Calculations on Ca2BiNiO6 (P21/m) with r2SCAN+U yield a V/N of 12 Å³/atom.
With PET-OMAD-S+D3(BJ) (machine-learned potential), we obtain for Ga₂AlAs₃ (Cmc2₁) a V/N of 22 Å³/atom.
With DFT (r2SCAN), we obtain for TiRh₂Pt₅ (Pbam) a V/N of 15 Å³/atom.
With DFT (r2SCAN), we obtain for SrMg2O3 (Pmm2) a V/N of 13 Å³/atom.
Calculations on KAuS₂ (P4/mbm) with optB88-vdW yield a V/N of 25 Å³/atom.
Calculations on Ta4NiC4 (I4/m) with DFT (PBEsol) yield a V/N of 12 Å³/atom.
Calculations on Mg₂GeSe₄ (Fd-3m) with DFT (PBEsol) yield a V/N of 23 Å³/atom.
With r2SCAN+rVV10, we obtain for RbCaF3 (Pm-3m) a V/N of 17 Å³/atom. Experimentally, it has a volume of 17.56 Å³/atom (diffraction).
With r2SCAN-L, we obtain for PtTi4Al5 (P4/m) (+2.4% uniaxial strain along [001]) a V/N of 16 Å³/atom.
Calculations on AgTaSe₃ (Cmcm) with DFT (r2SCAN) yield a V/N of 21 Å³/atom.
With DFT (PBEsol), we obtain for Al₃BN₂P₂ (Cm) a V/N of 13 Å³/atom.
Calculations on titanium ditelluride (Fd-3m) with HSEsol yield a V/N of 27 Å³/atom. Experimentally, TiTe2 (P-3m1) has a volume of 26.76 Å³/atom (diffraction).
Calculations on V₃W₂O₁₂ (Pbcn) with r2SCAN+U yield a V/N of 16 Å³/atom.
With MACE-MPA-0 (machine-learned potential), we obtain for MoPt₄ (R-3m) a V/N of 16 Å³/atom.
Calculations on Li₃Fe₂IrAs₃ (Pmmn) with DFT (r2SCAN) yield a V/N of 16 Å³/atom.
With rev-vdW-DF2, we obtain for Ca₂MgS₃ (Immm) a V/N of 21 Å³/atom.